Calculated properties

## Mo2Cu3Ni3 [P-6m2]
r2SCAN results
volume: 12.1 Å³/atom

## YScO3 [R-3]
r2SCAN results
nearest neighbours (Sc–O): 2.09 Å
nearest neighbours (Y–O): 2.21 Å

## MoTe2 [P63mc]
r²SCAN+rVV10 results
shear modulus: 21.2 GPa
Young's modulus: 53.5 GPa
Poisson ratio: 0.26
density: 7.45 g/cm³
hydrostatic bulk modulus: 29.9 GPa
universal anisotropy index: 4.7
experimental value: MoTe2 (P63/mmc): bulk modulus 39.4 GPa (by x-ray diffraction under pressure, on a powder); MoTe2 (hexagonal, P63/mmc): density 7.7 g/cm³ (298 K)

## Ir9Si5 [P-3m1]
r2SCAN results
energy of formation: -0.59 eV/atom

## Rh2ZnTe [P4/nmm], (001) slab
r2SCAN results
surface energy: 0.06 J/m2

## Sr2In2Bi2P [C2/m]
r²SCAN+rVV10 results
states at the Fermi level per eV per atom of its element (Sr 4d): 0.13
states at the Fermi level per eV per atom of its element (In 5s): 0.072
states at the Fermi level per eV per atom of its element (In 5p): 0.22
states at the Fermi level per eV per atom of its element (Bi 6s): 0.035
states at the Fermi level per eV per atom of its element (Bi 6p): 0.39
states at the Fermi level per eV per atom of its element (P 3p): 0.099

## Sc3Ni2IrSn3 [P-62m]
r2SCAN results
mean interband ε2 from 800 to 2500 nm: 14

## C12H14Cl4CuF2N2 [P21/c]
r²SCAN+rVV10 results
magnetisation: 0.031 T